Crystal	Space group	Case	Method	Remark	Result	experiment
VSI	#62	-	HSE06	-	calculated direct gap Eg^dir 1.16 eV	-
Cd₂UTcO₈	#65	-	HSE06	-	calculated direct gap Eg^dir 1.99 eV	-
Cu₃AsSe₂S₂	#42	-	HSE06	-	calculated direct gap Eg^dir 0.28 eV; bandgap calculated with spin–orbit coupling (SOC) 0.09 eV; calculated minimum vertical band gap in the presence of SOC 0.26 eV	-
C₉H₁₄O₃	#2	-	HSE06	-	calculated direct gap Eg^dir 4.62 eV; bandgap calculated with spin–orbit coupling (SOC) 4.58 eV	-
Na₂BeGeS₄	#82	-	HSE06	-	calculated direct gap Eg^dir 4.10 eV; bandgap calculated with spin–orbit coupling (SOC) 4.03 eV	-
Th(AsO₄)Cl	#12	-	HSE06	-	calculated direct gap Eg^dir 5.67 eV; bandgap calculated with spin–orbit coupling (SOC) 5.68 eV; calculated minimum vertical band gap in the presence of SOC 5.68 eV	-
IrAsSe	#29	-	GW (G0W0@r2SCAN)	-	calculated direct gap Eg^dir 2.46 eV; quasiparticle residue at the top of the valence band 0.79; quasi-particle pole strength at the conduction band bottom 0.79; bandgap calculated with spin–orbit coupling (SOC) 1.72 eV; calculated minimum vertical band gap in the presence of SOC 2.35 eV	-
C₁₅H₁₄O₃	#7	-	HSE06	-	calculated direct gap Eg^dir 3.05 eV; bandgap calculated with spin–orbit coupling (SOC) 3.03 eV	-
silver tetrachlorogallate	#82	-	HSE06	-	calculated direct gap Eg^dir 4.80 eV; bandgap calculated with spin–orbit coupling (SOC) 4.71 eV	-
Ga₄SnSe₇	#7	geometry: r2SCAN-rVV10	mBJ	-	calculated direct gap Eg^dir 2.61 eV	band gap = 2.55 eV (monoclinic, single crystal)
EuCd2P2	P-3m1	-	HSE06	-	calculated direct gap Eg^dir 0.93 eV	band gap = 1.23 eV (4 K, infrared transmission edge)
wurtz-stannite Li₂CdGeO₄	-	-	HSE06	-	calculated direct gap Eg^dir 4.36 eV; bandgap calculated with spin–orbit coupling (SOC) 4.21 eV; density 4.67 g/cm^3; signed distance to the hull of all other phases (positive above) -41 meV atom⁻¹	-
CdSb2	Pna21	-	HSE06	-	calculated direct gap Eg^dir 1.24 eV; bandgap calculated with spin–orbit coupling (SOC) 1.20 eV; calculated minimum vertical band gap in the presence of SOC 1.20 eV	-
KEr(SeO₄)₂	#147	-	HSE06	4f levels left out	calculated direct gap Eg^dir 6.09 eV	-
NaBiO₂	#15	-	HSE06	-	calculated direct gap Eg^dir 2.19 eV; bandgap calculated with spin–orbit coupling (SOC) 2.21 eV; density 6.92 g/cm^3; signed distance to the hull of all other phases (positive above) -5 meV atom⁻¹	-
C₁₄H₁₅N₃O₅S₂	#1	-	r2SCAN+rVV10	-	calculated direct gap Eg^dir 2.12 eV	-